Computed values

Cr2Si2O7 (space group C2/m); hybrid DFT (HSE06); computed least direct gap 4.72 eV
C$_{12}$H$_{12}$CoN$_{4}$O$_{4}$ (space group C2/c); hybrid DFT (HSE06); computed least direct gap 3.58 eV
CuGa3As2Te2 (space group P-4m2); hybrid DFT (HSE06); computed least direct gap 0.93 eV; computed band gap with spin-orbit coupling 0.76 eV; computed least direct gap with spin-orbit coupling 0.76 eV
RbKGa$_{3}$ (space group I4/mmm); DFT (r2SCAN); computed least direct gap 0.49 eV
A-type yttrium oxide (space group P$\bar{3}$m1); hybrid DFT (HSE06); computed least direct gap 6.03 eV; computed band gap with spin-orbit coupling 5.75 eV; vs measured: Y2O3 (cubic, Ia-3): band gap = 5.6 eV
β-SnSe (space group Cmcm); hybrid DFT (HSE06); computed least direct gap 0.66 eV; computed band gap with spin-orbit coupling 0.49 eV; vs measured: SnSe (orthorhombic distorted rocksalt): band gap = 0.9 eV; SnSe (orthorhombic, Pnma): smallest direct gap = 1.2 eV (300 K)
K$_{2}$Li$_{2}$ZrS$_{4}$ (space group C2/m); hybrid DFT (HSE06); computed least direct gap 2.22 eV; computed band gap with spin-orbit coupling 2.21 eV
HfZr2Pd4Sb4 (space group I-42m); hybrid DFT (HSE06); computed least direct gap 1.40 eV; computed band gap with spin-orbit coupling 0.76 eV; computed least direct gap with spin-orbit coupling 1.33 eV
Cu2Se (space group P21/c); hybrid DFT (HSE06); computed least direct gap 1.04 eV; vs measured: Cu2Se (fluorite, Fm-3m): band gap = 1.2 eV (300 K, direct, uncertain)
SrMgSnCl$_{6}$ (space group P4$_{2}$nm); r²SCAN+rVV10; computed least direct gap 4.10 eV; computed band gap with spin-orbit coupling 3.88 eV
Ca$_{6}$Sc$_{2}$O$_{9}$ (space group P$\bar{3}$m1); hybrid DFT (HSE06); computed least direct gap 5.88 eV
Cs$_{2}$TlAlF$_{6}$ (space group Fm$\bar{3}$m); hybrid DFT (HSE06); computed least direct gap 7.02 eV; computed band gap with spin-orbit coupling 6.11 eV; computed least direct gap with spin-orbit coupling 6.53 eV
ScI$_{2}$Cl (space group C2/m); hybrid DFT (HSE06); computed least direct gap 3.07 eV; computed band gap with spin-orbit coupling 2.92 eV; computed least direct gap with spin-orbit coupling 2.92 eV
Rb$_{3}$YSc$_{2}$Se$_{6}$ (space group C2/m); hybrid DFT (HSE06); computed least direct gap 3.07 eV; computed band gap with spin-orbit coupling 2.29 eV; computed least direct gap with spin-orbit coupling 3.04 eV
LiGdNiGe (space group F-43m); hybrid DFT (HSE06); computed least direct gap 1.22 eV
Pb2SBr2 (space group Cmcm); hybrid DFT (HSE06); computed least direct gap 2.61 eV; computed band gap with spin-orbit coupling 1.79 eV; computed least direct gap with spin-orbit coupling 1.91 eV
Zn3Be2S5 (space group P21); hybrid DFT (HSE06); computed least direct gap 4.39 eV; density 3.56 g/cm³; energy above competing phases 21 meV/atom
Zr$_{3}$WN$_{6}$ (space group Cmc2$_{1}$); hybrid DFT (HSE06); computed least direct gap 2.98 eV; computed band gap with spin-orbit coupling 2.64 eV; density 7.27 g/cm³; energy above competing phases 20 meV/atom
CsTi$_{3}$O(PO$_{4}$)(P$_{2}$O$_{7}$)$_{2}$ (space group Cm); hybrid DFT (HSE06); computed least direct gap 4.66 eV; computed band gap with spin-orbit coupling 4.63 eV
AgHgPS$_{4}$ (space group Pc); hybrid DFT (HSE06); computed least direct gap 2.60 eV; computed band gap with spin-orbit coupling 2.53 eV; computed least direct gap with spin-orbit coupling 2.60 eV; vs measured: band gap = 2.63 eV (optical band gap)
Li$_{10}$N$_{3}$At (space group P$\bar{6}$m2); DFT (r2SCAN); computed least direct gap 2.14 eV; computed band gap with spin-orbit coupling 1.87 eV; computed least direct gap with spin-orbit coupling 2.00 eV
BaMgCdBiSb (space group P2/m); hybrid DFT (HSE06); computed least direct gap 0.93 eV
C16H10F4O2S2 (space group C2/c); hybrid DFT (HSE06); computed least direct gap 3.52 eV; computed band gap with spin-orbit coupling 3.52 eV
AgCrF$_{7}$ (space group Pnma); hybrid DFT (HSE06); computed least direct gap 2.39 eV